TiWO5 (space group Cm) | DFT-r2SCAN | V/N: 13.2 Å³/atom
perovskite rubidium copper trifluoride (space group I4/mcm) | DFT-r2SCAN | V/N: 14.2 Å³/atom
CuIrCa (space group Imma) | DFT-r2SCAN | V/N: 17.0 Å³/atom
La3AsS5Br2 (space group Cc) | r²SCAN+rVV10 | V/N: 25.7 Å³/atom
A15 Ti3Ir (space group Pm-3n) | DFT-r2SCAN | V/N: 15.6 Å³/atom [measured: volume 15.64 Å³/atom (diffraction)]
SnNa2MgTe4 (space group I-4) | DFT (LDA) | V/N: 34.1 Å³/atom
Sn2MgO5 (space group Cmcm) | DFT-PBEsol | V/N: 13.1 Å³/atom
SnCuAu2 (space group R3m) | SG4 | V/N: 18.4 Å³/atom
In6SnNi2Pd (space group Pm) | DFT-r2SCAN | V/N: 21.1 Å³/atom
Ga3As2Sb (space group P-3m1) | PET-OMat-S (machine-learned potential) | V/N: 21.2 Å³/atom
Pt3Ca5 (space group I4/mcm) | DFT-r2SCAN | V/N: 24.2 Å³/atom
Al3PAsSb (space group Cm), at 0.5 GPa | DFT-HSE06 | V/N: 23.8 Å³/atom
ordered ZrSi1.5Ge0.5C2 (space group I-4m2) | DFT-PBEsol | V/N: 14.3 Å³/atom
CoSr3ON2 (space group P4/mmm) | DFT-r2SCAN | V/N: 18.1 Å³/atom
Pb6STe5 (space group P-3m1) | DFT (LDA) | V/N: 30.7 Å³/atom
ordered Rb1.5K0.5TlF3 (space group C2/m) | DFT-r2SCAN | V/N: 21.5 Å³/atom
TlAgTe (space group Pnma) | PET-OMat-S (machine-learned potential) | V/N: 29.0 Å³/atom [measured: volume 27.44 Å³/atom (diffraction)]
B1 vanadium carbide | DFT-PBEsol | V/N: 8.7 Å³/atom [measured: volume 9.14 Å³/atom (diffraction)]
Cu2ZnGeS4 (space group Ama2), -1% biaxial strain in the (001) plane | DFT-r2SCAN | V/N: 18.4 Å³/atom
AlPtY4 (space group F-43m) | DFT-r2SCAN | V/N: 26.3 Å³/atom
CaZnSiGeN4 (space group I-4), -1% biaxial strain in the (001) plane | DFT-HSE06 | V/N: 11.9 Å³/atom
PdYSi (space group Pmmn) | DFT-r2SCAN | V/N: 18.8 Å³/atom
SiZrCN (space group R3m) | DFT-r2SCAN | V/N: 10.2 Å³/atom
Ni5Sc2As3 (space group Cmc21) | DFT-r2SCAN | V/N: 13.8 Å³/atom
potassium hexafluoroyttrate (K3YF6) (space group P21/c) | DFT-r2SCAN | V/N: 18.5 Å³/atom
MnSr2O2Cl2 (space group I4/mmm) | DFT-PBEsol | V/N: 17.6 Å³/atom
Pd5AuSn3 (space group P63/mcm) | DFT-r2SCAN | V/N: 17.2 Å³/atom
Co3In2O8 (space group C2/m) | r²SCAN+U | V/N: 10.4 Å³/atom
Zr5CAs3 (space group P63/mcm) | DFT-r2SCAN | V/N: 17.4 Å³/atom
Sn6Se4S (space group C2) | PET-OMAD-S (machine-learned potential) | V/N: 25.6 Å³/atom
Cr2Tm2C3 (space group C2/m) | DFT-r2SCAN | V/N: 12.9 Å³/atom
η-carbide-type Cu3Ti3O | DFT-r2SCAN | V/N: 12.4 Å³/atom [measured: volume 12.68 Å³/atom (diffraction)]